formula & space group & case & theory & remark & result & measured \\
\hline
CuHLaSi & P3m1, No. 156 & - & r2SCAN+rVV10 & - & ΔH$_f$ -0.6 eV/atom & - \\
Ca$_5$Mn$_2$O$_7$ & P-1, No. 2 & element: Mn & PBEsol+U+V & - & average linear-response Hubbard U 5.84 eV; average metal–ligand intersite Hubbard V from linear response 0.67 eV; d character of the VBM (PBEsol+U+V) 21 % & - \\
LiBr$_3$·2H$_2$O & P1, No. 1 & - & r2SCAN+rVV10 & - & cell volume per atom 16 Å3/atom & - \\
CaPO3 & C2/m & - & r²SCAN & - & mass per unit volume 2.99 g/cm³; crystal binding energy relative to isolated atoms 5.69 eV/atom & - \\
BaLiNdTe$_3$ & Cmcm, No. 63 & - & GGA-PBE & - & cell volume per atom 34 Å3/atom & - \\
HfN$_2$Nb & P-6m2, No. 187 & - & GGA-PBEsol & - & cell volume per atom 11 Å3/atom & - \\
Al$_2$GaTi & I4/mmm, No. 139 & - & r2SCAN+rVV10 & - & mass per unit volume 4.59 g/cm³; signed distance to the hull of all other phases (positive above) -1 meV per atom; crystal binding energy relative to isolated atoms 4.31 eV/atom; total DOS at the Fermi energy 0.36 per eV per atom & - \\
CoS$_8$Te & P1, No. 1 & - & GGA-PBE & - & cell volume per atom 28 Å3/atom & - \\
MgGeN$_2$ (magnesium germanium nitride) & R3m, No. 160 & under biaxial strain of +2.4% in the (0001) plane, other dimensions fixed & GGA-PBEsol & - & strain energy 13.78 meV per atom; average in-plane stress (σ$_{xx}$ + σ$_{yy}$)/2 (tensile > 0) 7.533 GPa & - \\
ordered Zn$_{0.75}$Hg$_{0.25}$Te & P-43m, No. 215 & - & DFT-LDA & doubtful: it includes the strain energy of another functional's geometry & ZnTe–HgTe mixing energy (F-43m endmembers as reference) 10.96 meV per atom & - \\
2H-zinc sulphide & - & (0001) in-plane biaxial strain of +1.5% & Stillinger-Weber (force field) & - & cell volume per atom 20 Å3/atom & unstrained ZnS (P63mc): volume = 19.81 Å³/atom (diffraction) \\
WSe$_2$ with Ta impurities at 10^19.9 cm⁻³, grown at 500 °C under conditions corresponding to 0.6 on a scale from anion-poor (0) to anion-rich (1) & - & - & HSE06 defect energies in mass action & - & common logarithm of the number of holes per cubic centimeter 19.02 & - \\
H$_4$Li$_2$Ni & I4/mmm, No. 139 & - & GGA-PBEsol & doubtful & static k value 10 & - \\
half-Heusler MgPdSb & F-43m, No. 216 & - & r2SCAN+rVV10 & - & calculated bandgap 0.0 eV & - \\
B$_2$CaO$_6$Sn & R-3, No. 148 & - & HSE & - & cell volume per atom 11 Å3/atom & volume = 10.96 Å³/atom (diffraction) \\
LiAlF$_4$ (lithium tetrafluoroaluminate) & C222$_1$, No. 20 & - & r²SCAN & - & magnetization M 0.0 Bohr magnetons per atom & - \\
NiAlB & Pnma & - & GGA-PBE & - & mass per unit volume 5.32 g/cm³; signed distance to the hull of all other phases (positive above) 177 meV per atom; crystal binding energy relative to isolated atoms 5.07 eV/atom; total DOS at the Fermi energy 0.40 per eV per atom & - \\
Ba2FeNbO6 & P4/mmm & - & r²SCAN & or more & maximum directional electron effective mass 50 m_0; highest hole effective mass in any crystal direction 50 m_0 & - \\
ordered Zr$_{0.25}$Hf$_{0.75}$C & Pmmm, No. 47 & - & r²SCAN & - & density of states within about 0.2 eV of the Fermi energy 0.121 states/eV per atom & - \\
Mg3CTe & Pm-3m & - & GGA-PBEsol & - & unit-cell parameter a 4.458 Å & - \\
Al$_2$As$_2$GaSb & I-4m2, No. 119 & - & PET-OMAD-S+D3(BJ) (machine-learned potential) & doubtful & direction-averaged lattice contribution to the thermal conductivity at room temperature 25.81 W m-1 K-1; phonon thermal conductivity perpendicular to the c-axis at room temperature 28.47 W m-1 K-1; c-axis lattice thermal conductivity at room temperature 20.50 W m-1 K-1; κ$_l$,avg (300 K, no isotope scattering) 26.14 W m-1 K-1 & - \\
BiNbSiO6 & P312 & - & r²SCAN & - & magnetization M 0.0 Bohr magnetons per atom & - \\
Li$_3$As (lithium arsenide) & P6$_3$/mmc, No. 194 & lattice fixed to that of Li$_3$P & TASK & - & average electron effective mass 0.29 m_0 & - \\
AuNTh & P4/nmm, No. 129 & spin-unpolarized & r2SCAN+rVV10 & - & cell volume per atom 20 Å3/atom & - \\
HfLi$_2$MoO$_6$ & R3, No. 146 & - & GGA-PBEsol & doubtful & average electron effective mass 2.55 m_0 & - \\
CaCd2As2 & P-3m1 & - & GGA-PBEsol & - & K$_0$ 56 GPa & - \\
ordered Cd$_{0.5}$Zn$_{0.5}$Se & P-4m2, No. 115 & - & GGA-PBEsol & - & cell volume per atom 25 Å3/atom & - \\
AgPRbSe$_3$ & C2/m, No. 12 & - & HSE & - & calculated minimum direct band gap 1.91 eV & - \\
3R-CaSi2 & R-3m & - & DFT-LDA & - & cell volume per atom 21 Å3/atom & CaSi2 (P-3m1): volume = 22.25 Å³/atom (diffraction) \\
stibioclaudetite (AsO$_3$Sb) & - & - & r2SCAN+D4 & without LO-TO splitting & top zone-centre optical mode 810 cm-1 & - \\
CaRu$_4$Si$_4$Y & P4/mmm, No. 123 & - & linear response in r2SCAN & - & λ$_{ep}$ (r2SCAN) 0.32 & - \\
sphalerite-type cadmium selenide & - & - & GGA-PBEsol & - & second-order elastic constant C$_{44}$ 22.47 GPa; Poisson's ratio (Voigt–Reuss–Hill average) 0.363; speed of sound (longitudinal, polycrystalline) 3.560 km s⁻¹; transverse elastic wave velocity in the polycrystal 1.651 km s⁻¹; Debye temperature from elastic constants 182.0 K & CdSe (P63mc): Poisson's ratio = 0.37, longitudinal speed of sound = 3.57 km/s (single crystal, low temperature, resonant Brillouin scattering), transverse speed of sound = 1.59 km/s, Debye temperature = 181 K \\